DFT results

Task: estimate the r²SCAN result for the (1 0 0) surface of BaAl₄Sb₂O₁₂ in I4/m, No. 87 (top layer half a layer of Ba, then 2 O).
Answer: outward relaxation of surface Ba atoms relative to the slab center -0.28 Å

Task: estimate the HLE17 result for NpNi₂Sn₂ in I4/mmm, No. 139.
Answer: near-Fermi-level density of states (DOS, window half-width ≈ 0.4 eV) 1.050 states/eV per atom and largest on-site spin moment 4.447 μB

Task: estimate the HSE06 with spin–orbit coupling result for n-type conduction in Sr₂ScNbO₆ in C2/m, No. 12.
Answer: maximum power factor divided by relaxation time at 300 K with a Seebeck coefficient magnitude of at least 100 μV/K 22 ×10¹⁰ W/(m K² s)

Q: What does r2SCAN+rVV10 give for ZrO₂-Ta₂O₅-Al₂O₃ glass (17.2 mol% Ta₂O₅ and 10.2 mol% Al₂O₃, balance ZrO₂) (remark: a learned potential made the glass; this method failed its lab check; its conductivities tend to be low)?
A: The thermal conductivity (Allen-Feldman, 600 K) is 1.10 W/mK.

Task: estimate the r2SCAN with HSE06 band edges result for interstitial H in TiSnO₄ in Cm, No. 8 (remark: further charges may be stable).
Answer: no. of unpaired e⁻ (charge +1) 0.00 and no. of unpaired e⁻ (charge 0) 1

Experimentally, KTaO3 (Pm-3m) has a shear modulus of 124 GPa, a Young's modulus of 316 GPa, a Poisson's ratio of 0.27, a C11 of 431 GPa (cubic, single crystal, 298 K) and a C12 of 102.7 GPa (cubic perovskite, single crystal, Brillouin scattering).
Task: estimate the LDA result for cubic KTO.
Answer: isotropic shear modulus 135 GPa, polycrystalline elastic modulus E 335 GPa, ν_iso 0.244, elastic stiffness c11 490 GPa, elastic stiffness c12 82.0 GPa and elastic stiffness c13 82.0 GPa

Task: estimate the r2SCAN+rVV10 result for Al₂O₃-doped TiO₂ glass (4.7 mol% Al₂O₃) (remark: a learned potential made the glass; this method failed its lab check; its conductivities tend to be low).
Answer: thermal conductivity (Allen-Feldman, 100 K) 0.539 W/mK, thermal conductivity (Allen-Feldman, 150 K) 0.814 W/mK, thermal conductivity (Allen-Feldman, 200 K) 1.02 W/mK, thermal conductivity (Allen-Feldman, 250 K) 1.16 W/mK, thermal conductivity (Allen-Feldman, 400 K) 1.40 W/mK and thermal conductivity (Allen-Feldman, 500 K) 1.47 W/mK

Task: estimate the r2SCAN with spin–orbit coupling result for MnAu₃Zn in P2₁/m, No. 11.
Answer: MAE per unit volume 1.50 MJ/m³ and E_MCA 0.77 meV per magnetic atom

Q: What does r2SCAN+rVV10 give for RhGeTe₄ in Cmc2₁, No. 36?
A: The unscreened plasma frequency is 2.40 eV, the rms band velocity at the Fermi level is 4.59 ×10⁵ m/s, the ρλ is 41.0 ×10⁻¹⁶ Ω m², the minimum plasma frequency is 1.26 eV, the highest plasma frequency ωp in any direction is 3.15 eV and the ρλ along the most favorable axis is 24.9 ×10⁻¹⁶ Ω m².

Task: estimate the CAM-B3LYP result for YCd₄O(BO₃)₃ in Cm, No. 8 (based on the r2SCAN crystal structure).
Answer: calculated bandgap energy 6.92 eV

Q: What does r²SCAN give for Ba₂Ga₃Al in Cm, No. 8?
A: The colour parameter L* is 81, the CIE a* is 0.00, the CIE 1976 b* coordinate is -2 and the CIELAB chroma is 2.

Q: What does r²SCAN give for Ta₃Al₂Si₄ in C2, No. 5?
A: The ⟨ε2^inter⟩ (800–2500 nm) is 24.

Task: estimate the a dielectric-dependent hybrid with spin–orbit coupling result for β-Al₁.₅Ga₀.₅O₃/β-AlIn₀.₂₅Ga₀.₇₅O₃ on a (2̄01) β-AlGaO₃ substrate.
Answer: CBM of the second layer relative to the first layer -0.663 eV, calculated energy gap of the first layer 6.933 eV and calculated energy gap of the second layer 5.849 eV

Task: estimate the r2SCAN+rVV10 result for C18H16O5 in Cc.
Answer: formation energy relative to the convex hull 213 meV per atom, E_coh per atom 5.13 eV atom⁻¹ and ρ_calc 1.45 g/cc

Task: estimate the r2SCAN with spin–orbit coupling result for positive charge carriers (holes) in marcasite-type ruthenium diantimonide in Pnnm, No. 58 (remark: The undoped crystal's own electrons and holes change the coefficient by 10 μV/K or more up to 10¹⁸ per cm³ at 300 K, up to 10²⁰ at 600 K and up to 10²⁰ at 900 K, and the second set's often at heavier doping and lower temperature too. Those values hang on the gap, and on giving electrons and holes the same relaxation time. HSE06 gives these bands a gap of 0.52 eV).
Answer: max. power factor/τ (T = 300 K) 24 ×10¹⁰ W/(m K² s), max. power factor/τ (T = 600 K) 74 ×10¹⁰ W/(m K² s) and max. power factor/τ (T = 900 K) 110 ×10¹⁰ W/(m K² s)

Task: estimate the r²SCAN result for BaPt2S4 in P21/m.
Answer: Eg (r2SCAN, no SOC) 1.42 eV

Q: What does r²SCAN give for BaAlGeH in P3m1, No. 156?
A: The band gap pressure coefficient is 7.4 meV/GPa, the calculated hydrostatic deformation potential of the gap (dE_g/dlnV) is -0.36 eV, the calculated dE_g^dir/d ln V is -0.96 eV and the bulk modulus is 48.9 GPa.

Task: estimate the mBEEF result for Ag5In in C2/m (remark: doubtful: it includes the strain energy of another functional's geometry).
Answer: formation energy per atom -0.04 eV atom⁻¹

Q: What does r²SCAN give for Rh₂ZnGa in P4/mmm, No. 123?
A: The modulus of elasticity in shear is 94.6 GPa, the elastic modulus (E) is 246 GPa, the Poisson ratio is 0.30, the ρ_calc is 10.6 g/cc, the bulk modulus is 206 GPa and the Ranganathan–Ostoja-Starzewski anisotropy index is 0.13.

Task: estimate the r²SCAN result for FePd₂Cu₂ in C2/m, No. 12.
Answer: K0 173 GPa

Task: estimate the r²SCAN result for CuMgRhF₆ in P4₂nm, No. 102.
Answer: αe 1.51, electron polaron binding energy 61 meV, electron polaron effective mass 4.0 m0 and effective longitudinal optical phonon frequency 39 meV

Q: What does r²SCAN give for Ni₃Cu in Imm2, No. 44?
A: The resistivity × MFP, worst axis is 10.3 ×10⁻¹⁶ Ω m² and the current spin polarisation P is 55 %.

Q: What does r²SCAN give for Y₆PS₅ in C2/m, No. 12 (remark: metallic, and in good metals electrons carry most of the heat)?
A: The B/G ratio is 1.79, the longitudinal sound velocity is 5.95 km/s, the shear sound velocity is 3.37 km/s, the mean sound velocity vm is 3.75 km/s, the Debye temperature TD is 401 K and the glass limit of κ_lat is 0.91 W/mK.

Task: estimate the HSE06 result for CmTe₂ in P4/nmm, No. 129.
Answer: calculated bandgap energy 0.00 eV